Calculated properties

r2SCAN+rVV10 gives ordered BaSe0.5S0.5 [No. 166] a 50 K vibrational entropy of 12.8 J/(mol K), a 100 K vibrational entropy of 35.0 J/(mol K), a 200 K vibrational entropy of 65.2 J/(mol K), a 298 K vibrational entropy of 84.2 J/(mol K), a 600 K vibrational entropy of 118.6 J/(mol K) and a 1000 K vibrational entropy of 144.0 J/(mol K).

r²SCAN gives Cs2NiFe(CN)6 (cesium nickel ferrocyanide) [No. 225] a 50 K vibrational entropy of 59 J/(mol K), a 100 K vibrational entropy of 134 J/(mol K), a 200 K vibrational entropy of 264 J/(mol K), a 298 K vibrational entropy of 368 J/(mol K), a 600 K vibrational entropy of 587 J/(mol K) and a 1000 K vibrational entropy of 766 J/(mol K).

r²SCAN gives Ca5TaN5 [No. 57] a 50 K vibrational entropy of 12 J/(mol K), a 100 K vibrational entropy of 55 J/(mol K), a 200 K vibrational entropy of 154 J/(mol K), a 298 K vibrational entropy of 236 J/(mol K), a 600 K vibrational entropy of 406 J/(mol K) and a 1000 K vibrational entropy of 541 J/(mol K).

r²SCAN gives FeSi-type RhSn a 50 K vibrational entropy of 7.4 J/(mol K), a 100 K vibrational entropy of 26.0 J/(mol K), a 200 K vibrational entropy of 54.6 J/(mol K), a 298 K vibrational entropy of 73.4 J/(mol K), a 600 K vibrational entropy of 107.6 J/(mol K) and a 1000 K vibrational entropy of 132.8 J/(mol K).

r2SCAN+rVV10 gives CsBi2CuS4 [No. 36] a 50 K vibrational entropy of 60.8 J/(mol K), a 100 K vibrational entropy of 140.8 J/(mol K), a 200 K vibrational entropy of 253.6 J/(mol K), a 298 K vibrational entropy of 328.0 J/(mol K), a 600 K vibrational entropy of 464.0 J/(mol K) and a 1000 K vibrational entropy of 564.8 J/(mol K).

Measurements on BaHfS3 (Pnma) find a standard entropy of 182.8 J/(mol K) (powder, 298.15 K, low-temperature calorimetry). r²SCAN gives BaHfS3 [Pnma] a 50 K vibrational entropy of 25.0 J/(mol K), a 100 K vibrational entropy of 67.5 J/(mol K), a 200 K vibrational entropy of 134.0 J/(mol K), a 298 K vibrational entropy of 178.5 J/(mol K), a 600 K vibrational entropy of 262.5 J/(mol K) and a 1000 K vibrational entropy of 325.5 J/(mol K).

r²SCAN gives Mn2CoSb [No. 44] a 50 K vibrational entropy of 16.4 J/(mol K), a 100 K vibrational entropy of 52.0 J/(mol K), a 200 K vibrational entropy of 108.0 J/(mol K), a 298 K vibrational entropy of 145.2 J/(mol K), a 600 K vibrational entropy of 213.2 J/(mol K) and a 1000 K vibrational entropy of 263.6 J/(mol K).

r²SCAN predicts that Nd2Be2SiO7 [P-421m] has a 50 K vibrational entropy of 8 J/(mol K), a 100 K vibrational entropy of 38 J/(mol K), a 200 K vibrational entropy of 112 J/(mol K), a 298 K vibrational entropy of 181 J/(mol K), a 600 K vibrational entropy of 346 J/(mol K) and a 1000 K vibrational entropy of 486 J/(mol K).

r2SCAN+U predicts that NaTl2CrF6 [No. 225] has a 50 K vibrational entropy of 54 J/(mol K), a 100 K vibrational entropy of 127 J/(mol K), a 200 K vibrational entropy of 243 J/(mol K), a 298 K vibrational entropy of 327 J/(mol K), a 600 K vibrational entropy of 489 J/(mol K) and a 1000 K vibrational entropy of 614 J/(mol K).

r2SCAN+U predicts that Ba2SrFe2O6 [No. 139] has a 50 K vibrational entropy of 19 J/(mol K), a 100 K vibrational entropy of 70 J/(mol K), a 200 K vibrational entropy of 178 J/(mol K), a 298 K vibrational entropy of 265 J/(mol K), a 600 K vibrational entropy of 440 J/(mol K) and a 1000 K vibrational entropy of 576 J/(mol K).

r²SCAN gives BaBe(PO4)F [No. 9] a 50 K vibrational entropy of 14.4 J/(mol K), a 100 K vibrational entropy of 44.0 J/(mol K), a 200 K vibrational entropy of 100.0 J/(mol K), a 298 K vibrational entropy of 146.4 J/(mol K), a 600 K vibrational entropy of 253.6 J/(mol K) and a 1000 K vibrational entropy of 346.4 J/(mol K).

r²SCAN predicts that SbB3O6 [No. 5] has a 100 K vibrational entropy of 36 J/(mol K), a 200 K vibrational entropy of 90 J/(mol K), a 298 K vibrational entropy of 138 J/(mol K), a 600 K vibrational entropy of 258 J/(mol K) and a 1000 K vibrational entropy of 369 J/(mol K).